When zinc germanium dinitride (R$\bar{3}$m, rhombohedral) is calculated with PBEsol on HSE06 bands + spin-orbit coupling (remark: doubtful), the 300 K electron mobility averaged over x, y and z is 211.7 cm2/V·s, the electron mobility (⊥ c, 300 K) is 224.3 cm2/V·s, the electron mobility along the c axis at 300 K is 186.5 cm2/V·s, the isotropically averaged hole mobility (T = 300 K) is 65.32 cm2/V·s, the hole mobility within the (001) plane at 300 K is 52.09 cm2/V·s and the μ$_{h}$ (∥ c, 300 K) is 91.76 cm2/V·s. In experiments on ZnGeN2 (alloy, P63mc), the electron mobility is 17 cm²/(V s) (film, 295 K, Hall mobility, Hall effect). In experiments on ZnGeN2 (phase not stated), the electron mobility is 17 cm²/(V s) (298 K, Hall mobility, highest among MOCVD films on sapphire, unintentional n-type 2e18-2e19 cm-3).
We ran PBEsol on HSE06 bands + spin-orbit coupling on tantalum(III) nitride (I4$_{1}$md, tetragonal) (biaxial ε$_{∥}$ = +0.8%, (001) plane) and found that its 300 K electron mobility averaged over x, y and z is 505.0 cm2/V·s, its electron mobility μ$_{n}$ (avg. in strained plane, T = 300 K) is 506.8 cm2/V·s, its out-of-plane electron mobility at 300 K under in-plane strain is 501.4 cm2/V·s, its isotropically averaged hole mobility (T = 300 K) is 4263 cm2/V·s, its average hole mobility in the strained plane at 300 K is 5164 cm2/V·s and its μ$_{p}$ normal to the strained plane at 300 K is 2462 cm2/V·s.